First-principles data

Formula & Space group & Case & Method & Remark & Result & lab value \\
\hline
alpha-P3N5 & C2/c & T/K = 600 & r2SCAN meta-GGA & - & lattice component of thermal conductivity (κl) 4.9 W/m-K; lattice thermal conductivity κ_pure of isotopically pure material 4.9 W/m-K; lattice thermal conductivity at a crystallite size of 100 nm 4.5 W/m-K; phonon thermal diffusivity Dph 1.8 mm²/s; constant-volume heat capacity 2.69 MJ/(m³ K); heat-capacity-weighted phonon–phonon linewidth in per cent of frequency 3.9 & - \\
K8At5Br3 & R-3m & Li_i & r²SCAN+rVV10 with HSE06 band edges & - & charge-state transition level (1+/0) referenced to the VBM 3.85 eV; charge-state transition level (1+/0) under the CBM 0.16 eV & - \\
alpha-quartz SiO2 & P3221 & - & rSCAN & - & computed direct band gap 6.848 eV & SiO2 (P42/mnm): optical gap 8.75 eV (single crystal, 290 K, optical absorption threshold) \\
La0.5Y0.5ScO3/AgNbO3 on SrTiO3(001) & - & - & a dielectric-dependent hybrid with spin–orbit coupling & this method failed a lab check: barrier for electrons & conduction-band offset (second layer minus the first layer) -3.308 eV & - \\
ordered PbSe0.5Te0.5 & P4/nmm & under biaxial strain of +1.6% in the (001) plane & r2SCAN meta-GGA & - & strain energy per atom 6.191 meV/atom; mean in-plane stress σ∥ (positive = tensile) 1.837 GPa & - \\
Pd2GaAl4 & R-3m & - & r2SCAN meta-GGA & - & interband ε2 at 3 eV 13; interband ε2 at 5 eV 6.2 & - \\
Sr2CaSn9 & P4/mmm & - & r2SCAN meta-GGA & - & optical absorption per unit volume of a small spherical particle in water between 400 and 700 nm 8.9 μm²/μm³; optical absorption per unit volume of a small spherical particle in water between 700 and 1350 nm 1.8 μm²/μm³ & - \\
Ba0.5Sr0.5Hf0.25Sn0.75O3/KTaO3 heterostructure (substrate: KTaO3(001)) & - & - & a dielectric-dependent hybrid with spin–orbit coupling & - & valence-band offset (first layer minus the second layer) -0.245 eV; computed Eg(first layer) 5.220 eV; computed Eg(second layer) 3.775 eV & - \\
K2PuHfO6 & Fm-3m & - & r²SCAN+U & - & E above hull 33 meV/atom; density 6.93 g/cm3 & - \\
MgZnIn4Ge2N8 & Pm & - & r²SCANh & - & cell volume per atom 13.4 Å3/atom & - \\
SnGeAsP & P3m1 & - & r²SCAN+rVV10 & - & incompressibility 46 GPa & - \\
Ag2CdGeTe4 & I-4 & - & HSE06 hybrid DFT & - & computed energy band gap 0.79 eV & - \\
La2Pt3Ag3 & Amm2 & +2.4% biaxial strain in the (001) plane & PET-OMat-S (machine-learned potential) & - & strain energy per atom 8.860 meV/atom; mean in-plane stress σ∥ (positive = tensile) 2.401 GPa & - \\
Rb2PtSe2 & Immm & +1.2% biaxial strain in the (100) plane & DFT (PBEsol) & - & static εr 10.0 & - \\
Mn6Si5 & Ibam & - & r2SCAN meta-GGA & - & computed energy band gap 0.00 eV & - \\
Hf2ZrGeO8 & I-42m & - & r2SCAN meta-GGA & - & electron–LO-phonon coupling constant αe 4.90; stabilisation energy of the electron polaron 358 meV; hole–LO-phonon Fröhlich coupling αh 3.89; hole polaron stabilization energy 278 meV; average LO phonon energy 67 meV & - \\
Au7Sn & Fm-3m & - & PET-MAD-S 1.6 (machine-learned potential) & without LO-TO splitting & highest-frequency Γ mode without LO–TO splitting 128 1/cm & - \\
HoCr6Ge6 & Amm2 & - & r2SCAN meta-GGA & - & ΔEf -0.19 eV atom⁻¹ & - \\
ErPtZn & Pnma & (210) surface, ending in Pt over Er & r2SCAN meta-GGA & - & surface energy γ 1.20 J/m² & - \\
YNb3S6 & P63/mcm & - & HSE06 with spin–orbit coupling & - & intrinsic thermopower at 600 K with a scattering rate proportional to the density of states 306 uV/K; intrinsic thermopower at 900 K with a scattering rate proportional to the density of states 173 uV/K & - \\
Ag2SbBS4 & Pmn21 & - & r2SCAN meta-GGA & - & ion-clamped dielectric constant 8.96; ionic contribution to the dielectric constant 15.2; real part of the refractive index 2.99; birefringence Δn 0.755; sub-bandgap reflectance 0.249; αe 28.4 Å³ per formula unit & - \\
RbYSTe & R3m & - & DFT (PBEsol) & - & elastic stiffness constant C13 22.23 GPa; elastic stiffness constant C33 65.89 GPa; elastic stiffness constant C44 23.59 GPa; Poisson's ratio (Voigt–Reuss–Hill average) 0.246; polycrystalline longitudinal sound velocity 3.884 km s⁻¹; isotropic aggregate VS 2.253 km s⁻¹ & - \\
AlAsSiSe & P3m1 & - & PET-MAD-S 1.6+D3(BJ) (machine-learned potential) & - & elastic stiffness constant C44 12.49 GPa; Poisson's ratio (Voigt–Reuss–Hill average) 0.231 & - \\
NiWP2 & P63/mmc & (10-10) surface, 11.5 Å film & DFT (PBEsol) & - & work function Φ 5.06 eV & - \\
C14H30CoN2O16 & P-1 & - & r²SCAN+U+rVV10 & - & E above hull 98 meV/atom; density 1.77 g/cm3 & - \\
YPd7Ga2 & I4/mmm & - & r2SCAN meta-GGA & - & ωp 3.48 eV; rms electron group velocity at EF 6.78 ×10⁵ m/s; interconnect figure of merit ρλ 29.1 ×10⁻¹⁶ Ω m²; ħω_p,min 3.24 eV; Drude plasma energy (maximum over directions) 3.59 eV; ρλ product along the best axis 28.7 ×10⁻¹⁶ Ω m² & - \\
Fe3O2F4 & Pm & - & r²SCAN+U & - & electron DOS mass mde 10 m0; CB effective density of states at 300 K 8.3e+20 per cm³; energy of the next same-spin conduction band above the lowest conduction band 0.00 eV; energy offset to the CBM of the other spin channel 0.31 eV; effective hole mass for density of states calculations 15 m0; effective DOS Nv (T = 300 K) 1.4e+21 per cm³ & - \\
Y3Cu4Si4 & Immm & - & r2SCAN meta-GGA & - & cell volume per atom 16.7 Å3/atom & - \\
B19 MoIr & - & - & r2SCAN meta-GGA & - & DOS at the Fermi level (SOC included) 0.66 per eV per atom & - \\
Cu5In & C2/m & under biaxial strain of -1.5% in the (001) plane & DFT-LDA & - & average DOS within approximately ±0.2 eV of the Fermi level 0.279 states/eV per atom; strain energy per atom 5.480 meV/atom; mean in-plane stress σ∥ (positive = tensile) -4.848 GPa & - \\
Pm-3m TiRu(100) on Fm-3m ScN(100) & - & - & r²SCAN+rVV10 & this method failed a lab check: work of separation & work per unit area to separate the interface into two free surfaces 3.99 J/m² & - \\
AgBSe2 & P-1 & p-type conduction & r²SCAN with spin–orbit coupling & The undoped crystal's own electrons and holes change the coefficient by 10 μV/K or more up to 10¹⁸ per cm³ at 900 K, and the second set's often at heavier doping and lower temperature too. Those values hang on the gap, and on giving electrons and holes the same relaxation time. r2SCAN usually makes a gap too narrow. HSE06 gives these bands a gap of 1.67 eV & absolute Seebeck coefficient S(T = 300 K) at doping level N = 1e+18 cm⁻³ 514 uV/K; absolute Seebeck coefficient S(T = 300 K) at doping level N = 1e+19 cm⁻³ 319 uV/K; absolute Seebeck coefficient S(T = 300 K) at doping level N = 1e+20 cm⁻³ 148 uV/K; absolute Seebeck coefficient S(T = 300 K) at doping level N = 1e+21 cm⁻³ 48 uV/K & - \\